- AgPt2Ca2 (C2/c, #15): r2SCAN meta-GGA density of electronic states at εF 0.29 per eV per atom
- Cd5V3O25P6 (C2/c, #15): HSE06 hybrid DFT calculated direct gap Eg^dir 3.25 eV
- BiRhLa (Pnma, #62): r2SCAN meta-GGA n(La 5d) per atom summed over filled states 2.1, lanthanum 5d band centre (filled states only, Fermi level at zero) -2.22 eV, n(La 4f) per atom summed over filled states 0.2, lanthanum 4f band centre (filled states only, Fermi level at zero) -1.52 eV, n(Rh 4d) per atom summed over filled states 8.5, rhodium 4d band centre (filled states only, Fermi level at zero) -1.98 eV
- Al3CuCo3Ru (P4mm, #99): GGA-PBEsol density of states within about 0.4 eV of the Fermi energy 0.716 states/eV per atom, spin polarization P close to the Fermi level -35.74 %, largest local magnetic moment (spin contribution) 1.653 Bohr magnetons
- BiOCl on CdPSe3: r2SCAN+rVV10 with HSE06 band edges (remark: this method failed a lab check: barrier for holes) valence band offset of CdPSe3 with respect to BiOCl 1.97 eV
- Zr2NiP (P21/m): r2SCAN meta-GGA interband ε2 at 3 eV 14, interband ε2 at 5 eV 12
- InSe(0001) (P6_3/mmc) on top of CaO(100) (Fm-3m): r2SCAN+rVV10 ideal work of separation 0.346 J/m², closest atomic contact across the interface 3.19 Å, interfacial dipole shift 0.273 eV
- NiTeO2 (R-3m): r2SCAN+U nearest-neighbour bond length d(Te–O) 2.06 Å, nearest-neighbour bond length d(Ni–O) 2.10 Å
- AlGa3O6 (R-3, #148), vacant Ga site (VGa), Wyckoff site 6c, atomic coordinates 0, 0, 0.32: r2SCAN with HSE06 band edges no-phonon line energy for electron trapping by the defect in charge state -2 2.72 eV, relaxation energy for electron capture in charge state -2 1.31 eV, ⟨ħω⟩ (e⁻ capture, initial q = -2) 66 meV, lower-bound estimate of the Huang–Rhys parameter S for electron trapping in charge state -2 19.9, classical electron capture barrier ΔEb (initial charge -2) 0.38 eV, vertical emission energy for radiative electron capture by the -2 state 1.41 eV
- K6Pb2O5 (P-1), (203) surface, ending in PbO over K12Pb2O8: r2SCAN meta-GGA occupied surface-state level above the bulk VBM 0.69 eV, E_CBM − ESS (lowest unoccupied surface state) 1.53 eV, direction-averaged surface stress (tensile positive) 0.4 N/m
- Mg4TeSe3 (R3m, #160), N on the Se site (NSe), position 3a, x/a = 0, y/b = 0, z/c = 0.06: r2SCAN+rVV10 with HSE06 band edges no. of unpaired electrons for defect charge 0 1, no. of unpaired electrons for defect charge -1 0.00
- Fe2ScGeC (Cmcm, #63): r2SCAN meta-GGA (remark: metallic, and in good metals electrons carry most of the heat) Pugh's ratio B/G 2.18, longitudinal sound velocity vL 6.15 km s⁻¹, S-wave velocity VS 3.28 km s⁻¹, mean sound speed 3.66 km s⁻¹, θ_Debye 463 K, κph,min 1.3 W/(m·K)
- AgCoY2C (P4/mmm, #123): r2SCAN meta-GGA reflectance at 450 nm 48 %, reflectance at 550 nm 43 %, reflectance at 633 nm 42 %, reflectance at 650 nm 41 %
- Ba2TeSe (R-3m, #166), holes: HSE06+SOC (S²σ/τ)_max at room temperature subject to abs(S) ≥ 100 μV/K 4.7 ×10¹⁰ W/(m K² s), (S²σ/τ)_max at T = 600 K subject to abs(S) ≥ 100 μV/K 20 ×10¹⁰ W/(m K² s)
- In2SnS (I-42d): HSE06+SOC thermopower of the undoped material at room temperature assuming DOS-proportional scattering -321 μV K⁻¹, thermopower of the undoped material at 600 K assuming DOS-proportional scattering -131 μV K⁻¹, thermopower of the undoped material at 900 K assuming DOS-proportional scattering -82 μV K⁻¹
- SnAgSc (F-43m, #216): r2SCAN meta-GGA cell volume per atom 22.7 Å^3/atom; vs measured: SnAgSc (P-62m): volume = 20.94 Å³/atom (293 K, diffraction)